Simulation summary

| compound | space group | system | functional | remark | result | measured |
|---|---|---|---|---|---|---|
| Ca6 N2 Te3 | No. 167 | - | HSEsol | - | calculated least direct gap 2.82 eV; calculated band gap with spin-orbit coupling 2.73 eV; density 4.06 g/cm³; energy above competing phases -77 meV/atom | - |
| FeCo7Ir2 intermetallic | No. 2 | - | r²SCAN | - | plasma frequency 4.51 eV; rms Fermi velocity 3.79 ×10⁵ m/s; resistivity times mean free path 11.2 ×10⁻¹⁶ Ω m²; lowest plasma frequency 3.97 eV; highest plasma frequency 5.20 eV; resistivity times mean free path along best axis 9.31 ×10⁻¹⁶ Ω m² | - |
| Ag1 Hg1 Na1 Se1 Si1 Te3 | No. 1 | - | GGA-PBEsol | - | lowest optical phonon at the zone centre (negative if imaginary) 26.11 cm⁻¹ | - |
| Ba2Ag6ZnSn intermetallic | No. 166 | - | r²SCAN | - | width of hyperbolic range 0.00 eV; mean interband ε2 from 800 to 2500 nm 36 | - |
| amorphous Nb0.78Ta0.15Ti0.07O2.47 | - | - | r²SCAN+rVV10 | a learned potential made the glass | density 4.71 g/cm³ | - |
| SnS2 | I-42d | - | r²SCAN | - | mean electronic relative permittivity 5.028; long-wavelength refractive index (mean over directions) 2.242; birefringence (extraordinary less ordinary index) 0.070 | SnS2 (CdI2 type, P-3m1): size of the birefringence 0.69 (single crystal, at 690 nm); SnS2 (P-3m1): electronic permittivity 5.7 (along c), refractive index 2.85 (at 589 nm, middle principal value) |
| molybdic oxide | No. 7 | electron carriers | r²SCAN + SOC | - | Seebeck coefficient at 900 K (doping 1e+18 per cm³) -788 μV/K; Seebeck coefficient at 900 K (doping 1e+19 per cm³) -590 μV/K; Seebeck coefficient at 900 K (doping 1e+20 per cm³) -392 μV/K; Seebeck coefficient at 900 K (doping 1e+21 per cm³) -202 μV/K | - |
| K2Ag2TiS4 | P42/mcm | - | r²SCAN+rVV10 | - | calculated least direct gap 1.91 eV | - |
| Ba5 Bi1 O2 Sb1 | No. 123 | - | r²SCAN shifted to the HSE06 gap + SOC | - | calculated onset above band gap 0.19 eV; onset of direct absorption at 10 per μm 1.99 eV; direct absorption at 589 nm 11 per μm; efficiency of an ideal solar cell 0.5 μm thick by direct absorption 14.9 % | - |
| F2 O6 P2 Sb1 | No. 147 | - | r²SCAN+rVV10 | - | layer electron affinity 5.55 eV; layer net moment 1 μB per formula unit; layer thickness between outermost nuclei 6.39 Å; layer strain when freed -0.3 %; layer spacing in the crystal 6.80 Å; shortest contact between layers 2.95 Å | - |
| calcium bismuth selenide CaBi2Se4 | No. 166 | holes | r²SCAN + SOC | The undoped crystal's own electrons and holes change the coefficient by 10 μV/K or more up to 10¹⁸ per cm³ at 600 K and up to 10¹⁹ at 900 K, and the second set's often at heavier doping and lower temperature too. Those values, of which some even have their sign reversed, hang on the gap, and on giving electrons and holes the same relaxation time. r2SCAN usually makes a gap too narrow. HSE06 gives these bands a gap of 0.58 eV | Seebeck coefficient at 900 K (doping 1e+19 per cm³) 227 μV/K; Seebeck coefficient at 900 K (doping 1e+20 per cm³) 186 μV/K; Seebeck coefficient at 900 K (doping 1e+21 per cm³) 85 μV/K | - |
| BaSrAgZn intermetallic | No. 216 | - | r²SCAN | - | wavelength (dip in reflectance) 520 nm; reflectance (dip in reflectance) 39 % | - |